Simulation summary

Within GW (G₀W₀@PBEsol), trigonal ScAlN2 (space group P3m1, no. 156) is found to have a calculated smallest direct gap of 4.550 eV.
Within GW (G₀W₀@LDA), trigonal Al3PAs2 (space group P3m1, no. 156) is found to have a calculated smallest direct gap of 2.551 eV.
Within HSE06@PBE, rhombohedral GaAlN2 (space group R-3m, no. 166) ((11-20)-plane biaxial strain: +2%) is found to have a calculated smallest direct gap of 3.749 eV.
Within GW (G₀W₀@PBE), tetragonal AlBAs2 (space group P-4m2, no. 115) (P = 2 GPa) is found to have a calculated smallest direct gap of 1.279 eV.
Within GW (G₀W₀@PBE), NaCl-type calcium sulfide ((001)-plane biaxial strain: +1.6%) is found to have a calculated smallest direct gap of 4.995 eV. When unstrained CaS (NaCl structure, Fm-3m) is measured, the smallest direct gap is 5.34 eV (2 K, at X).
Ti2Pt2GeSi (space group P-4m2) (+2.25% shear strain between [001] and [110]) was studied in SCAN, where its calculated smallest direct gap equals 1.089 eV.
tetradymite-type Bi2Te2Se (space group R-3m, no. 166) was studied in PBE+D3, where its calculated smallest direct gap equals 0.287 eV. Measurements on Bi2Te2Se (R-3m) find a band gap of 0.3 eV (kawazulite, rhombohedral tetradymite-type, single crystal, 295 K, infrared reflectance with Kramers-Kronig analysis).
antifluorite sodium selenide was studied in hybrid DFT (HSE06), where its calculated smallest direct gap equals 3.018 eV.
cubic strontium chloride (-4.5% [111] uniaxial strain) was studied in HSE06@PBE, where its calculated smallest direct gap equals 6.853 eV. Experiment gives unstrained SrCl2 (Fm-3m) a band gap of 7.5 eV.
tetragonal CdMg2S3 (space group I-4m2, no. 119) was studied in rev-vdW-DF2, where its calculated smallest direct gap equals 2.155 eV.
Within hybrid DFT (HSE06), trigonal Pb2CdS3 (space group P-3m1, no. 164) is found to have a calculated smallest direct gap of 1.255 eV.
rhombohedral magnesium germanium nitride (MgGeN2) (space group R3m, no. 160) ((0001)-plane biaxial strain: -0.75%) was studied in PBE0@PBE, where its calculated smallest direct gap equals 2.216 eV. In the lab, MgGeN2 (Pna21) shows a band gap of 4.28 eV (film, optical transmittance).
The (010) surface plane of orthorhombic cadmium stannate (Cd2SnO4) (space group Pbam, no. 55) (5.0 Å thin film) was studied in DFT-LDA, where its calculated smallest direct gap equals 0.828 eV.
tetragonal Ba2Zn3As2O2 (space group I4/mmm, no. 139) was studied in DFT (PBEsol), where its calculated smallest direct gap equals 0.322 eV.
Within GW (G₀W₀@PBEsol), trigonal In2AlBN4 (space group P3m1, no. 156) (P = 8 GPa) is found to have a calculated smallest direct gap of 1.628 eV.
cuprite (cuprous oxide) (+0.5% [001] uniaxial strain) was studied in GW (G₀W₀@PBEsol), where its calculated smallest direct gap equals 1.293 eV. When unstrained Cu2O (Pn-3m) is measured, the band gap is 2.1 eV (298 K).
rhombohedral SnSi3 (space group R3, no. 146) was studied in HSE06@PBE, where its calculated smallest direct gap equals 1.061 eV.
Within GW (G₀W₀@PBEsol), cubic boron phosphide is found to have a calculated smallest direct gap of 4.312 eV. In the lab, BP (F-43m) shows a smallest direct gap of 4.25 eV (film, photo- and electroreflectance).
Within hybrid DFT (HSE06), antifluorite rubidium oxide is found to have a calculated smallest direct gap of 3.532 eV.
wurtzite beryllium telluride was studied in DFT (PBE), where its calculated smallest direct gap equals 2.733 eV. In experiments on BeTe (F-43m), the smallest direct gap is 4.2 eV.
Within HSE06+D3(BJ)-ATM, SiGeO4 (space group I41md) is found to have a calculated smallest direct gap of 5.078 eV.
Within HSE06@PBE, delafossite silver indium oxide (space group R-3m, no. 166) ((0001)-plane biaxial strain: +3%) is found to have a calculated smallest direct gap of 2.528 eV. When unstrained AgInO2 (3-layer polytype, R-3m) is measured, the smallest direct gap is 3.0 eV (powder, diffuse reflectance).
Within HSE06@PBE, SnSi2O6 (space group C222) is found to have a calculated smallest direct gap of 5.208 eV.
Within GFN1-xTB (tight binding), GeSi3 (space group P3m1) (-3% biaxial strain in the (0001) plane) is found to have a calculated smallest direct gap of 0.591 eV.